Computed values

A Li-on-Te antisite defect in LiVO2(TeO3) (P2_12_12_1) was studied in DD-RSH-CAM, where its ε(+1/-1) − Ev equals 2.34 eV, its Ec − ε(+1/-1) equals 2.90 eV, its ε(-1/-3) − Ev equals 2.82 eV and its Ec − ε(-1/-3) equals 2.42 eV.
HgCd4S3Se2 (Imm2) was studied in Stillinger-Weber (force field), where its G_VRH equals 33.46 GPa, its Hill Young's modulus EH equals 84.46 GPa, its Poisson's ratio (Voigt–Reuss–Hill average) equals 0.262, its longitudinal wave velocity of the polycrystalline aggregate equals 4.240 km/s, its transverse sound velocity vt of the polycrystalline aggregate equals 2.407 km/s and its Debye characteristic temperature from elastic data equals 268.9 K.
Within DFT-r2SCAN, TiRhIrIn (I-4m2) is found to have a modulus of elasticity in shear of 92.3 GPa, a Young's modulus of 242 GPa, a Poisson ratio (ν) of 0.31, a ρ of 12.2 g/cm^3, an inverse volume compressibility of 212 GPa and a universal anisotropy factor AU of 0.40.
Within r2SCAN+U, Cs4Fe5Ge4Si3O24 (P-1) is found to have a K0 of 36 GPa.
C16H4F6P2Te2 (P-1) was studied in r2SCAN+D3(BJ), where its reciprocal of the direction-averaged inverse hole effective mass equals 1.471 m0.
Within r2SCAN+rVV10, KCaSbCl6 (P312) is found to have an electron mass m* in the basal (ab) plane of 1.7 m0 and an effective mass of electrons along the crystallographic c axis of 1.1 m0.
CsGdP4O12 (P2_1/c) was studied in DFT-r2SCAN, where its computed lowest direct bandgap equals 5.33 eV.
NaLiNiH4 (I4mm) was studied in DFT-HSE06, where its largest unsigned sphere-projected magnetic moment among nickel sites equals 1.01 Bohr magnetons.
Within DFT-HSE06, a vacancy on the B sublattice paired with substitutional C on the As site in cubic boron arsenide (F-43m) is found to have a pair binding energy (Fermi level at the valence band maximum, > 0 is attractive) of 1.00 eV, a pair binding energy (Fermi level in the middle of the gap, > 0 is attractive) of 0.25 eV, a pair binding energy (Fermi level at the conduction band minimum, > 0 is attractive) of -0.65 eV and a pair binding energy (neutral defects, > 0 is attractive) of 1.00 eV.
Within HSE06 + SOC, the interface of AlP with AlxGa1−xP (x = 0.5), pseudomorphic on GaP(001) is found to have a conduction band offset of the second layer with respect to the first layer of 0.312 eV, a valence band offset of the first layer with respect to the second layer of -0.304 eV, a computed band gap of the first layer of 2.20 eV and a computed band gap of the second layer of 2.21 eV.
Within r2SCAN+rVV10, C10H12MnN2O8S2 (P2_1/c) is found to have a Curie-Weiss temperature θCW of 0.50 K.
Ba2Au3Zn4In (P-4m2) was studied in DFT-r2SCAN, where its imaginary part of the interband dielectric function at 0.5 eV equals 76, its imaginary part of the interband dielectric function at 0.75 eV equals 45, its imaginary part of the interband dielectric function at 1 eV equals 36, its imaginary part of the interband dielectric function at 1.25 eV equals 32, its imaginary part of the interband dielectric function at 1.5 eV equals 27 and its imaginary part of the interband dielectric function at 2 eV equals 16.
Experimentally, unstrained Bi2Ti4O11 (C2/m) has a volume of 12.24 Å³/atom (diffraction). beta-bismuth tetratitanate (+2% biaxial strain in the (001) plane) was studied in DFT-HSE06, where its volume equals 12.4 Å³ per atom.
MnP-type platinum silicide was studied in DFT-r2SCAN, where its density of electronic states at εF equals 0.22 per eV per atom.
Ti3W2O12 (Pbcn) was studied in DFT-r2SCAN, where its valence-band separation Ev1 − Ev2 equals 0.00 eV.
Y2Cr2O7 (C2/m) was studied in DFT-HSE06, where its computed lowest direct bandgap equals 3.57 eV.